Calculated properties

| Crystal | Symmetry | experimental value | Functional | Remark | Result |
|---|---|---|---|---|---|
| K₃Nb₃O₆(BO₃)₂ | P31m | - | DFT-HSE06 | - | calculated E_g (direct) 3.96 eV |
| Cd₂ScSbO₆ | R3 | - | DFT-HSE06 | - | calculated E_g (direct) 3.68 eV; density ρ 6.35 g/cm3; energy relative to competing phases -2 meV atom⁻¹ |
| K2PtS2 | Immm | - | DFT-HSE06 | - | calculated E_g (direct) 3.09 eV |
| thiogallate-type cadmium thioaluminate | - | band gap 3.82 eV (single crystal, 295 K, transmittance and reflectance), density 3.06 g/cm³ (thiogallate) | r2SCANh | - | calculated E_g (direct) 4.10 eV; density ρ 3.08 g/cm3; energy relative to competing phases -43 meV atom⁻¹ |
| MgI₂O₈ | P2 | - | DFT-HSE06 | - | calculated E_g (direct) 3.07 eV |
| GaTeBr | P3̄m1 | - | DFT-HSE06 | - | calculated E_g (direct) 2.52 eV |
| ScSCl | Pmmn | - | DFT-HSE06 | - | calculated E_g (direct) 3.08 eV |
| Sr₂CaTeO₆ | Fm3̄m | - | DFT-HSE06 | - | calculated E_g (direct) 5.32 eV |
| Cs₂AgPSe₄ | C2 | - | r2SCAN+rVV10 | - | calculated E_g (direct) 2.10 eV |
| lithium orthotantalate (Li₃TaO₄) | P2/c | Li3TaO4 (alloy, Fm-3m): smallest direct gap 4.95 eV (diffuse reflectance) | DFT-HSE06 | - | calculated E_g (direct) 6.18 eV |
| Cu₂ZnTiS₄ | Pma2 | - | DFT-HSE06 | - | calculated E_g (direct) 2.85 eV |
| Hf₂Nb(SH)S₅ | Cm | - | DFT-HSE06 | - | calculated E_g (direct) 1.02 eV |
| LiAgAl2Te4 | I-42m | - | DFT-HSE06 | - | calculated E_g (direct) 2.02 eV |
| phosphorus oxynitride (PON) | R3m | - | DFT-PBE | - | calculated E_g (direct) 5.45 eV |
| NaTaO2F2 | Pnc2 | - | DFT-HSE06 | - | calculated E_g (direct) 5.03 eV; calculated band-gap energy (incl. SOC) 4.96 eV |
| chromium vanadate (CrVO₄) | P4₃ | - | r2SCAN+U | - | calculated E_g (direct) 0.90 eV |
| MnFeF₆ | C2/c | - | r2SCANh | - | calculated E_g (direct) 2.11 eV; density ρ 3.72 g/cm3 |
| LiMnFeF₆ | P312 | - | r2SCAN+U | - | calculated E_g (direct) 2.12 eV |
| Ba₂CrF₆ | P1̄ | - | r2SCAN+U | - | calculated E_g (direct) 2.80 eV |
| Cu₂SiS₃ | Cmc2₁ | density 3.81 g/cm³ (high-temperature form); Cu2SiS3 (Cc): band gap 2.56 eV (powder) | HSEsol | - | calculated E_g (direct) 2.68 eV; density ρ 4.03 g/cm3; energy relative to competing phases -36 meV atom⁻¹ |
| Rb₂CaSnPo₄ | Cmc2₁ | - | DFT-HSE06 | - | calculated E_g (direct) 1.34 eV; calculated band-gap energy (incl. SOC) 0.90 eV |
| KCoO₂ | P6₃/mmc | - | DFT-r2SCAN | - | calculated E_g (direct) 1.91 eV |
| AlGeO3 | P-31m | - | DFT-HSE06 | - | calculated E_g (direct) 5.13 eV |
| DyMoB4 | Pbam | - | DFT-r2SCAN | 4f levels left out | calculated E_g (direct) 0.43 eV |